{"compound": "monoclinic CrMn₇O₁₆", "space_group": "P2/m", "method": "r2SCAN+U", "per-atom electron population of the occupied Mn(3d) states": 4.8, "band center ε_3d − E_VBM of occupied Mn states [eV]": -4.08, "per-atom electron population of the occupied Cr(3d) states": 3.9, "band center ε_3d − E_VBM of occupied Cr states [eV]": -2.88, "per-atom electron population of the occupied O(2p) states": 4.8, "band center ε_2p − E_VBM of occupied O states [eV]": -3.05}
{"compound": "tetragonal ordered In₀.₅Ga₂.₅Sn₂", "space_group": "P4/mmm", "method": "r²SCAN", "theoretical band gap Eg [eV]": 0.00}
{"compound": "orthorhombic CaO₄Zn₃", "space_group": "Amm2", "method": "r²SCAN", "remark": "has imaginary modes", "high-frequency dielectric constant": 4.17, "refractive index": 2.04, "optical anisotropy Δn": 0.055, "reflectivity below the band gap": 0.117, "αel [Å³ per formula unit]": 12.3, "highest LO frequency of the IR-active modes [1/cm]": 623}
{"compound": "rhombohedral BiSbSnZn", "space_group": "R3m", "method": "PBEsol+SOC", "mean density of states in a window of roughly ±0.2 eV centred on EF [states/eV per atom]": 0.200, "average electron speed at the Fermi level [10⁵ m/s]": 4.977}
{"compound": "Cs2CuVCl6", "space_group": "P-3m1", "method": "r2SCAN+U+rVV10 shifted to the HSE06 gap", "theoretical absorption onset relative to the band gap [eV]": 0.07, "direct optical absorption onset E_onset at 10 μm⁻¹ [eV]": 2.64, "direct optical absorption coefficient α at λ = 589 nm [per μm]": 2.7, "maximum theoretical PV efficiency for a 0.5-micrometer-thick absorber (direct absorption only) [%]": 17.6}
{"compound": "rhombohedral CeCs₂F₁₂Pd₃", "space_group": "R-3m", "method": "r²SCAN", "principal component of the electric field gradient at the cesium site [×10²¹ V/m²]": -1.97, "EFG asymmetry (Cs)": 0.00, "magnitude of e²qQ/h at the Cs site [MHz]": 0.163, "highest pure quadrupole resonance frequency of cesium [MHz]": 0.035, "principal component of the electric field gradient at the cerium site [×10²¹ V/m²]": 9.45, "EFG asymmetry (Ce)": 0.00}
{"compound": "orthorhombic In₃La₂Zn", "space_group": "Fmmm", "method": "r²SCAN", "per-atom electron population of the occupied In(5s) states": 1.1, "centre of gravity of the occupied In 5s states with respect to the Fermi energy [eV]": -5.85, "per-atom electron population of the occupied In(5p) states": 2.3, "centre of gravity of the occupied In 5p states with respect to the Fermi energy [eV]": -2.09}
{"compound": "Pb2(HF2)(PF6)F2", "space_group": "P-1", "system": "electrons", "method": "r2SCAN with spin–orbit coupling", "(PF/τ)_max (300 K) [×10¹⁰ W/(m K² s)]": 11, "(PF/τ)_max (600 K) [×10¹⁰ W/(m K² s)]": 17, "(PF/τ)_max (900 K) [×10¹⁰ W/(m K² s)]": 19}
{"compound": "cubic FNSr₂", "space_group": "Fd-3m", "method": "r²SCAN", "mean onsite force constant of the strontium atoms [N/m]": 110, "mean onsite force constant of the nitrogen atoms [N/m]": 106, "mean onsite force constant of the fluorine atoms [N/m]": 32}
{"compound": "Cd2ZnO3", "space_group": "Imm2", "method": "r²SCAN", "phonon thermal conductivity κph in the direction where it is highest, from the Boltzmann equation with r2SCAN at 300 K [W/mK]": 12.37}
{"compound": "monoclinic GeHf₂O₈Zr", "space_group": "C2/m", "method": "r²SCAN", "ΔHf [eV atom⁻¹]": -3.30}
{"compound": "LiSbO2", "space_group": "P21/c", "method": "r2SCAN+rVV10", "atomic volume [Å3/atom]": 14.8}
{"compound": "monoclinic HfSe₃", "space_group": "P2₁/m", "system": "-3% biaxial strain in the (001) plane, other dimensions held", "method": "TASK", "photon energy at which the absorption coefficient reaches 10 μm⁻¹ [eV]": 1.819, "R at 589 nm [%]": 34.34, "index of refraction n for 589 nm light": 3.569, "imaginary part of the refractive index at 589 nm": 0.931, "index of refraction n for 193 nm light": 2.194, "imaginary part of the refractive index at 193 nm": 1.653}
{"compound": "tetragonal FeNi₄Zn₃", "space_group": "P4/mmm", "system": "-1% biaxial strain in the (001) plane", "method": "BEEF-vdW", "atomic volume [Å3/atom]": 12.1}
{"compound": "ZrS₃(001)/CdZnTe₂(112) [zincblende (110)] interface", "method": "r2SCAN+rVV10 with HSE06 band edges", "band offset VBM(film) − VBM(substrate) [eV]": -1.28, "band offset CBM(film) − CBM(substrate) [eV]": -0.84}
{"compound": "monoclinic Li₂Rb₂Se₄Zr", "space_group": "C2/m", "method": "r2SCAN+rVV10", "valence-band separation Ev1 − Ev2 [eV]": 0.04}
{"compound": "orthorhombic Er₂O₄Sr", "space_group": "Pnma", "system": "at 300 K", "method": "r²SCAN", "lattice thermal conductivity [W/mK]": 5.5, "κL (isotopically pure) [W/mK]": 5.5, "lattice thermal conductivity κL for 100 nm grains [W/mK]": 3.8, "phonon thermal diffusivity Dph [mm²/s]": 2.2, "isochoric heat capacity per unit volume [MJ/(m³ K)]": 2.45, "heat-capacity-weighted anharmonic phonon linewidth as a percentage of frequency": 2.3}
{"compound": "orthorhombic CrF₅K₂", "space_group": "Pnma", "method": "r2SCAN+U", "atomic volume [Å3/atom]": 14.7}
{"compound": "hexagonal Al₃Co₂Nb₃", "space_group": "P-62m", "system": "on the lattice of Nb3Co2In3", "method": "PBEsol", "net magnetization [Bohr magnetons per atom]": 0.23}
{"compound": "AlN(11-20)/Ca₂Ta₂O₇(100)", "method": "r2SCAN+rVV10", "shortest nearest-neighbor distance across the interface [Å]": 1.77, "interface dipole barrier [eV]": -0.28}
{"compound": "cubic Cr₅GaSe₈", "space_group": "F-43m", "method": "r²SCAN", "Ga 4s PDOS at EF (states/eV/Ga atom)": 0.012, "Ga 4p PDOS at EF (states/eV/Ga atom)": 0.005, "Cr 3d PDOS at EF (states/eV/Cr atom)": 0.073, "Se 4p PDOS at EF (states/eV/Se atom)": 0.029}
{"compound": "monoclinic Fe₂Pt₈Ti", "space_group": "C2/m", "method": "r2SCAN with spin–orbit coupling", "MAE/V [MJ/m³]": 1.71, "magnetocrystalline anisotropy (MCA) [meV per magnetic atom]": 0.87, "μ₀H_a [T]": 7.7, "hardness parameter κ": 2.62, "theoretical (BH)_max [kJ/m³]": 62, "net spin magnetization [T]": 0.56}
{"compound": "Ru2HfAl", "space_group": "P4/mmm", "method": "r²SCAN", "R at λ = 450 nm [%]": 48, "R at λ = 550 nm [%]": 45, "R at λ = 633 nm [%]": 41, "R at λ = 650 nm [%]": 39}
{"compound": "orthorhombic O₃PbZr", "space_group": "Pbam", "method": "r²SCAN", "11 component of the elastic stiffness tensor in Voigt notation [GPa]": 178, "12 component of the elastic stiffness tensor in Voigt notation [GPa]": 79.1, "13 component of the elastic stiffness tensor in Voigt notation [GPa]": 64.2, "22 component of the elastic stiffness tensor in Voigt notation [GPa]": 257, "23 component of the elastic stiffness tensor in Voigt notation [GPa]": 96.9, "33 component of the elastic stiffness tensor in Voigt notation [GPa]": 235}
{"compound": "cubic GeOsRuTi", "space_group": "F-43m", "method": "r²SCAN", "Bader partial charge averaged over Ti sites [e]": 1.48, "Bader partial charge averaged over Ru sites [e]": -0.63, "Bader partial charge averaged over Os sites [e]": -1.11, "Bader partial charge averaged over Ge sites [e]": 0.26}
{"compound": "Sr2Pd3ZnGe4", "space_group": "P-4m2", "system": "+1% uniaxial strain along [001], other dimensions held", "method": "WC", "mean density of states in a window of roughly ±0.2 eV centred on EF [states/eV per atom]": 0.459}
{"compound": "V5S8", "space_group": "C2/m", "system": "+1.5% biaxial strain in the (100) plane", "method": "r²SCAN", "unit-cell edge length a [Å]": 11.32, "b lattice parameter [Å]": 7.031, "c [Å]": 8.124, "ρ_calc [g/cm^3]": 3.647, "average nearest-neighbor distance ⟨dNN⟩ [Å]": 2.373, "distance from sulfur to the closest atom in its first coordination shell [Å]": 2.293, "observed": "V5S8 (C2/m): b = 6.65 Å (powder X-ray diffraction, on the paper's own axes); unstrained V5S8 (C2/m): density = 3.9 g/cm³ (single crystal, F2/m setting, measured density)"}
{"compound": "tetragonal H₅Na₂Ni", "space_group": "P4/mmm", "method": "r²SCAN", "Bader partial charge averaged over Na sites [e]": 0.86, "Bader partial charge averaged over Ni sites [e]": 0.31, "Bader partial charge averaged over H sites [e]": -0.40}
{"compound": "rhombohedral Cu₃Y₂Zn", "space_group": "R-3m", "system": "on the lattice of Y2Ir3Zn", "method": "vdW-DF-cx", "mean density of states in a window of roughly ±0.2 eV centred on EF [states/eV per atom]": 0.648}
{"compound": "ZrTi2Ni3Si3", "space_group": "P3m1", "system": "+1.5% biaxial strain in the (0001) plane", "method": "QSGW", "theoretical band gap Eg [eV]": 0.86}
{"compound": "LaNbSn", "space_group": "P4/nmm", "system": "119Sn Mössbauer spectrum", "method": "r²SCAN", "chemical isomer shift of tin relative to SnO₂ or CaSnO₃ [mm/s]": 1.77, "quadrupolar splitting for Sn [mm/s]": 0.13, "principal component of the electric field gradient at the tin site [×10²¹ V/m²]": -1.57, "EFG asymmetry (Sn)": 0.00}
{"compound": "monoclinic Hf₆N₁₅Sc₈Zn", "space_group": "C2/m", "system": "(10-2) slab", "method": "PBEsol", "surface formation energy [J/m2]": 1.49}